Computed values

According to r2SCAN with HSE06 band edges, a S(i) center in ScCuS2 [P3m1, No. 156] (in the growth that favours it most) (remark: further charges may be stable) has a formation energy ΔE_f with the Fermi level at the center of the bandgap of 2.46 eV. According to r2SCAN+rVV10, Bi2Au3Sb2 [C2/m, No. 12] has an occupation n_5s per Sb atom of 1.8, a mean energy of the filled antimony 5s states measured from the Fermi level of -9.50 eV, an occupation n_5p per Sb atom of 3.4 and a mean energy of the filled antimony 5p states measured from the Fermi level of -3.58 eV. At the WC level, Ag3Au2Mg4 [P-3m1, No. 164] shows a D(E) averaged from about 0.4 eV below to about 0.4 eV above E_F of 0.268 states/eV per atom. At the r2SCAN level, Zn2Ca3P4 [C2/m, No. 12] (at 600 K) shows a phononic part of the thermal conductivity for heat flow along the crystallographic a axis of 1.7 W/mK, a LTC along the b-axis of 2.4 W/mK and a lattice thermal conductivity κ_l in the c direction of 1.6 W/mK. According to r2SCAN, ScZr2Ir4Zn [R-3m] has a Sc 3d partial density of states at the Fermi level per eV per Sc atom of 0.15, a Zr 4d partial density of states at the Fermi level per eV per Zr atom of 0.28, an Ir 5d partial density of states at the Fermi level per eV per Ir atom of 0.53 and a Zn 3d partial density of states at the Fermi level per eV per Zn atom of 0.003. According to r2SCAN, Mg2CrTaN4 [P2/m] (+1.5% uniaxial strain along [100]) has a volume per atom of 10.1 Å³ per atom. At the r2SCAN level, Pt14RuNi [Amm2, No. 38] shows a formation energy of 0.02 eV per atom. According to r2SCAN+U, Rb2CuCl4·2H2O [P42/mnm] has a T_C of 1.8 K, a mean-field ordering temperature of 2.3 K, a Curie-Weiss temperature θ_CW of 2.3 K, a width of the magnon spectrum of 2.2 meV, a spin-wave stiffness coefficient of 9.0 meV Å² and a micromagnetic exchange constant of 0.02 pJ/m. In the lab, it shows a Curie temperature of 1.02 K (single crystal, magnetic susceptibility). According to r2SCAN+rVV10, Hg(NH2)Cl [Pmma] has a nitrogen electric field gradient (V_zz) of 0.62 ×10²¹ V/m², a N quadrupolar coupling magnitude of 0.306 MHz, a highest N NQR frequency of 0.291 MHz, a hydrogen electric field gradient (V_zz) of 3.10 ×10²¹ V/m² and an asymmetry parameter of the electric field gradient at H of 0.04. At the r2SCAN with HSE06 band edges level, a Co(Nb) center in Nb3AgO8 [Ibam, No. 72] (site 8j at 0.24 0.23 0) (remark: further charges may be stable) shows an emission linewidth at 300 K for electron capture by the -1 charge state of 0.50 eV. According to r2SCAN, EuAl2S4 [Cccm] (at 600 K) has a median group velocity of heat-carrying phonons along the direction of lowest thermal conductivity of 1.8 km/s and a median τ of heat-carrying phonons along the direction of lowest κ of 6.9 ps. At the r2SCAN level, Ti3Se [Cmcm] shows a mean on-site force constant Φ_ii of Ti of 144 N/m and a mean on-site force constant Φ_ii of Se of 200 N/m. At the r2SCAN0 level, MgCd7Te8 [I-42m] shows a computed lowest direct bandgap of 2.546 eV. According to HSE06, AlRh2Li [Fm-3m, No. 225] (on the lattice of MnRh2Al) has a lowest optical phonon frequency at Γ (imaginary shown as negative) of 162.4 cm^-1. At the PET-OMat-S (machine-learned potential) level, Hf2OsSi2 [C2/m] shows a modulus of rigidity (Hill average) of 95.51 GPa, a VRH-averaged elastic modulus E of 243.5 GPa, a Hill-averaged Poisson ratio of 0.275, a polycrystalline longitudinal elastic wave velocity v_l of 5.065 km/s, a polycrystalline transverse sound velocity of 2.823 km/s and a Debye temperature (elastic) of 366.0 K. According to r2SCAN, Hf8C3P2N3 [P-3m1] has an unscreened Drude plasma frequency ħω_p of 3.09 eV, a minimum unscreened ħω_p over polarizations of 1.16 eV, a lowest plasmon energy of 21.27 eV, a Q_LSP (−ε′/ε″) at 633 nm of 0.43, a solar-weighted absorptance of an optically thick sample of 41 % and a daylight transmittance of a 10 nm film of 32 %. According to r2SCAN+rVV10, ZnSeO3 [C2/m, No. 12] has an electron affinity of the monolayer of 1.43 eV, a layer height h from lowest to highest nucleus of 3.80 Å, a bulk interlayer spacing of 6.34 Å and a shortest interatomic distance between layers of 3.40 Å. According to r2SCAN, PtFeSr2O6 [P2_1/c, No. 14] has an electronic density of states N(E_F) with SO coupling of 0.46 per eV per atom. At the Boltzmann equation in r2SCAN, with Si's mass set to 47.9 level, thortveitite-type Sc2Si2O7 (temperature: 300, mass of: Si, mass: 47.9) shows a coherence fraction κ_C/(κ_P + κ_C) at 300 K from r2SCAN BTE calculations with one element's mass modified of 4.87 %, a r2SCAN BTE 4ph share of heat-carrying phonon scattering at T = 300 K with mass substitution on one element of 15.7 %, a mean free path Λ_50 at which the normalized cumulative κ_lat reaches 0.5 (r²SCAN BTE, one element's mass modified, T = 300 K) of 39.4 nm, a r2SCAN phonon thermal conductivity in the a direction at 300 K from Boltzmann transport theory with one element's mass artificially altered of 9.30 W/mK, a κ_L along b at 300 K (r2SCAN, phonon BTE, modified mass for one element) of 8.73 W/mK and a phonon thermal conductivity in the c direction at 300 K from the BTE with r2SCAN force constants and one element assigned a different mass of 9.93 W/mK. At the r2SCAN+rVV10 level, the Au (001)/WO3 (−101) (monoclinic tungsten trioxide type) interface shows an interface spacing of 1.84 Å. According to SG4, B2AsSb [R3m] has a Debye temperature (elastic) of 544.6 K. According to r2SCAN, DyCu4Ag [F-43m] has a free-carrier plasma frequency of 3.49 eV, a root mean square (RMS) electron velocity on the Fermi surface of 3.54 ×10⁵ m/s and a λ × ρ_0 of 17.1 ×10⁻¹⁶ Ω m². According to HSE06, C6H12CaO12Zn [C2/c, No. 15] has a computed 1L band gap of 6.36 eV. According to r2SCAN+rVV10, Np3TlCs3Se8 [R-3m, No. 166] has a net spin moment of 0.00 μ_B/atom. According to r2SCAN with HSE06 band edges, a S(P) center in CdP2 [I4_122, No. 98] has a (1+/0) donor level above the valence band of 1.35 eV and a (1+/0) donor level below the conduction band of 0.02 eV. According to HSE06 with spin–orbit coupling, holes in Cu3AsSeS3 [Cm] has a maximum power factor per unit relaxation time (PF/τ) at 300 K of 15 ×10¹⁰ W/(m K² s), a maximum power factor per unit relaxation time (PF/τ) at 600 K of 47 ×10¹⁰ W/(m K² s) and a maximum power factor per unit relaxation time (PF/τ) at 900 K of 84 ×10¹⁰ W/(m K² s). At the r2SCAN level, a neutral V(Ir) center in A15 IrCr3 (Ir-rich) shows a variation of the total magnetic moment of 0.0 μ_B. At the HSE06 level, PtSbS [P2_13, No. 198] shows a computed energy gap of 0.00 eV. As measured, PtSbS (P213) has a band gap of 0 eV (a metal, no gap). According to HSE06, a neutral F(i) center in Ga5As3Sb2 [Cm, No. 8] (30-atom cell, from the pure elements) (remark: doubtful: it includes the strain energy of another functional's geometry) has an energy of formation of -1.59 eV. At the LAK level, Lu7CsS11 [Cmce, No. 64] shows a volume per atom of 25.9 Å³ per atom. As measured, it has a volume of 25.13 Å³/atom (293 K, diffraction). According to r2SCAN+rVV10, Pm-3m YMg(110) on P-4m2 Si3Ge(112) [diamond structure (110)] has a minimum distance across the interface d_min of 2.73 Å and a dipole potential step across the interface of -1.03 eV. At the r2SCAN level, AgCaF5 [P2_1/c, No. 14] shows an energy above the convex hull of 80 meV per atom, a cohesive energy (E_coh) of 3.77 eV per atom and a theoretical density of 4.21 g cm⁻³.